Calculated properties

Task: estimate the G0W0 from HSE06 result for wurtzite MnO (P63mc) (start: HSE06).
Answer: band gap by G0W0 from HSE06 2.60 eV, least direct gap within one spin by G0W0 from HSE06 2.64 eV, splitting of the conduction edge between the spins by G0W0 from HSE06 0.00 eV and splitting of the valence edge between the spins by G0W0 from HSE06 0.00 eV
Measurements on MnO (Fm-3m) find a band gap of 3.6 eV.